PBE gives HAlO2 [Pmn21] (-1.5% biaxial strain in the (001) plane) an average volume per atom of 7.1 Å3/atom. As measured, unstrained HAlO2 (Pmn21) has a volume of 7.05 Å³/atom (diffraction).
PBE gives a trigonal ordered Mg0.25Zn0.75O(11-20) slab [P3m1] (4.9 Å thick layer) a valence band maximum below the vacuum level of 5.85 eV.
r2SCAN gives rock-salt ScAs [Fm-3m] (+2% biaxial strain in the (001) plane) an average volume per atom of 21.2 Å3/atom. Experiment gives unstrained ScAs (Fm-3m) a volume of 20.39 Å³/atom (diffraction).
PBEsol predicts that SrPbTe2 [P4/mmm] has a theoretical bandgap of 1.05 eV.
r2SCAN+rVV10 predicts that Rb2SiTe3 [P-1] has an average volume per atom of 40.0 Å3/atom.
r2SCAN+U+rVV10 gives monoclinic MnSe2O5 [C2/c] an average volume per atom of 13.8 Å3/atom. When MnSe2O5 (Pbcn) is measured, the volume is 14.21 Å³/atom (diffraction).
r2SCAN+D4, averaged at 300 K gives monoclinic Bi4SI2 [C2/m] a mean hole effective mass m_h* of 0.20 mₑ.
PBE predicts that cubic boron monoarsenide (external pressure of 12 GPa) has a modulus of rigidity (Hill average) of 139.5 GPa, a VRH Young's modulus of 332.4 GPa, an elastic tensor component C11 of 322.9 GPa, an elastic tensor component C12 of 107.8 GPa and an elastic tensor component C44 of 166.0 GPa. In the lab, BAs (F-43m) at ambient pressure shows a C12 of 76 GPa (single crystal, 295 K, picosecond interferometry) and a C44 of 173 GPa (single crystal, 295 K, picosecond interferometry). In the lab, BAs (cubic, F-43m) at ambient pressure shows a shear modulus of 128 GPa and a Young's modulus of 388 GPa (single crystal). In the lab, BAs (zinc blende, F-43m) at ambient pressure shows a C11 of 285 GPa (single crystal, surface acoustic waves and picosecond ultrasonics).
PET-OMat-S (machine-learned potential) gives rock-salt magnesium selenide a modulus of rigidity (Hill average) of 42.01 GPa, a VRH Young's modulus of 103.1 GPa, an elastic tensor component C11 of 118.0 GPa, an elastic tensor component C12 of 35.46 GPa, an elastic tensor component C44 of 42.51 GPa and a polycrystalline Poisson's ratio ν (Hill average) of 0.227.
r2SCAN+rVV10 gives orthorhombic Ni2Te [Cmcm] a theoretical density of 7.79 g cm⁻³, a cohesive energy per atom of 4.18 eV/atom and a density of states at the Fermi level of 0.693 per eV per atom.
MACE-MPA-0 (machine-learned potential) predicts that tetragonal Ru2GeTi [P4/mmm] has a modulus of rigidity (Hill average) of 108.4 GPa, a VRH Young's modulus of 283.9 GPa, an elastic tensor component C11 of 399.0 GPa, an elastic tensor component C12 of 173.4 GPa, an elastic tensor component C13 of 160.0 GPa and an elastic tensor component C33 of 449.9 GPa.
r2SCAN+rVV10 predicts that AgBiSe2 [Fd-3m] has a theoretical density of 8.06 g cm⁻³ and a cohesive energy per atom of 3.11 eV/atom. In the lab, AgBiSe2 (P-3m1) shows a density of 7.95 g/cm³ (300 K, X-ray density).